DFT results

crystal & symmetry & case & functional & cell volume per atom [Å³/atom] & measured \\
\hline
GaAl₃Cd₂Te₈ & C2, no. 5 & - & PET-OMAD-S (machine-learned potential) & 32 & - \\
PbMoTi₂ & P4/mmm, no. 123 & - & r²SCAN+rVV10 & 18 & - \\
AlB2-type zirconium diboride & - & - & PBE0 & 10 & volume 10.18 Å³/atom (diffraction) \\
AuI & P42/ncm & - & r²SCAN+rVV10 & 32 & volume 32.48 Å³/atom (diffraction) \\
ZnAgTi₂ & P4mm, no. 99 & - & r2SCAN & 16 & - \\
W5N6 & P63/mcm & - & HSE06 & 10 & - \\
Mo₃NbHf₂ & R3̄m, no. 166 & - & LAK & 19 & - \\
Mn5Sn2Si & Cmmm & - & PET-OMat-S (machine-learned potential) & 13 & - \\
VCo3 & Pm-3m & - & LDA & 10 & VCo3 (P6/mmm): volume 11.21 Å³/atom (diffraction) \\
Cu₅NiPt₄ & C2/m, no. 12 & - & PBEsol & 13 & - \\
ZnBeF₄ (zinc tetrafluoroberyllate) & I4₁/amd, no. 141 & - & PBE0 & 10 & - \\
sinhalite (AlMgBO₄) & - & - & r²SCAN+rVV10 & 9 & volume 8.66 Å³/atom (diffraction) \\
AuSr₂P & R3̄m, no. 166 & - & r2SCAN & 32 & - \\
BaSrLaNbO6 & Cm & - & HISS & 15 & - \\
GaCuP₂Se₆ & P3̄1c, no. 163 & - & rev-vdW-DF2 & 22 & - \\
VNbSr₂O₆ & I4/m, no. 87 & - & r²SCAN+U & 12 & - \\
CsRbH2Po2 & Amm2 & - & PET-MAD-S 1.6 (machine-learned potential) & 36 & - \\
HfOsAs & P-62m & - & r2SCAN & 16 & - \\
Bi₂Ga₃ & R3̄c, no. 167 & - & r²SCAN+rVV10 & 26 & - \\
In₄Ir & Fmmm, no. 69 & - & PBEsol & 24 & - \\
Ba₄PI₄Br & C2/m, no. 12 & +0.8% biaxial strain in the (100) plane & r2SCAN & 47 & - \\
Pt₃CuRh & I4mm, no. 107 & - & PET-OMat-S (machine-learned potential) & 15 & - \\
CrAl₆Ca₄O₁₆ & I4̄, no. 82 & - & HSE06 & 15 & - \\
MnCo₂KCl₈ & R3̄, no. 148 & - & r²SCAN+U+rVV10 & 24 & - \\
Zn₅PdY₆ & Immm, no. 71 & - & r2SCAN & 22 & - \\
ZnNi₅Fe₆ & Cmmm, no. 65 & - & r2SCAN & 11 & - \\
Cu₃Rb₂O₄ & I4/mmm, no. 139 & - & r²SCAN+U+rVV10 & 17 & - \\
ZrSnSSe₃ & P2₁/m, no. 11 & - & rev-vdW-DF2 & 25 & - \\
AgGaSn2Bi4 & I4/mmm & - & r²SCAN+rVV10 & 28 & - \\
Fe₁₁VLa & Imm2, no. 44 & - & r2SCAN & 14 & - \\
KCrAlH6 & P-6m2 & - & r2SCAN & 11 & - \\
Sn₃Si₄C₃ & Cm, no. 8 & - & r2SCAN & 16 & - \\